Calculated properties

Compound, Symmetry, System, Functional, Remark, Result
wurtzite BP, P63mc, phosphorus on the boron site, r2SCAN with HSE06 band edges, -, "ZPL energy for electron capture by the +2 charge state 0.90 eV; relaxation energy for electron capture in charge state +2 0.16 eV; ⟨ħω⟩ (e⁻ capture, initial q = +2) 49 meV; lower-bound Huang-Rhys factor for capture of an electron by the defect with charge +2 3.2; classical NMP barrier (e⁻ capture, initial charge state +2) 0.90 eV; E_em (radiative e⁻ capture, initial charge +2) 0.75 eV"
amorphous Ge30S50Te20, -, -, r2SCAN+rVV10, a learned potential made the glass, electronic dielectric constant 6.46; relative permittivity ε_r (static) 9.63
FeGaGe, Fddd, "tin dopant on a germanium site, substituted fraction x = 1/12", MACE-MPA-0 (machine-learned potential), -, energy of substitution 0.32 eV
W3Rh5, Amm2, -, DFT-r2SCAN, -, real part of the dielectric function at 633 nm 4.6; imaginary permittivity ε″ at 633 nm 38
H4Hg2N2BrCl, Pmm2, (001) plane strained biaxially by -2.4%, DD-r2SCANH, -, calculated smallest direct gap 4.689 eV
AgCrTiS4, I212121, -, DFT-r2SCAN, -, average partial charge on silver by Bader partitioning 0.49 e; average partial charge on chromium by Bader partitioning 1.41 e; average partial charge on titanium by Bader partitioning 1.88 e; average partial charge on sulfur by Bader partitioning -0.95 e
Ni2AuSn, Pmmn, -, DFT-r2SCAN, -, reflectance (λ = 450 nm) 44 %; reflectance (λ = 550 nm) 42 %; reflectance (λ = 633 nm) 44 %; reflectance (λ = 650 nm) 45 %
monolayer h-BN on Au(110), -, -, r2SCAN+rVV10 with HSE06 band edges, -, E_c − E_F at the interface 3.089 eV; E_F − E_v at the interface 2.532 eV
Fe2NiPt, I-4m2, -, r2SCAN+SOC, -, orbital magnetic moment of nickel with spins along c 0.052 μ_B; orbital magnetic moment of platinum with spins along c 0.091 μ_B
CdHfO3, Pnma, -, "a hybrid's calculation of manganese's light (HSE06 ΔSCF on r2SCAN+U's structure, scaled to measurement)", -, Mn²⁺ emission energy 1.99 eV
ScRhZnGa, F-43m, -, DFT-r2SCAN, -, ε_2^inter(3 eV) 9.2; ε_2^inter(5 eV) 12
Ir2AuZn3, P4/mmm, -, MS0, -, atomic volume 13.8 Å3/atom